First-principles data

With PET-OMAD-S (machine-learned potential), we obtain for GaAl<sub>2</sub>P<sub>3</sub> (space group No. 21) a K<sub>0</sub> of 81 GPa. Calculations on MoB (space group Pnma) with SevenNet-0 (machine-learned potential) yield a K<sub>0</sub> of 314 GPa. Measurements on MoB (I41/amd) find a bulk modulus of 311 GPa (powder, angle-dispersive X-ray diffraction in a diamond anvil cell). With r2SCAN+U, we obtain for AlV<sub>2</sub>O<sub>6</sub> (space group No. 4) a K<sub>0</sub> of 184 GPa. Calculations on CaZnPb (space group No. 186) with r2SCAN meta-GGA yield a K<sub>0</sub> of 46 GPa.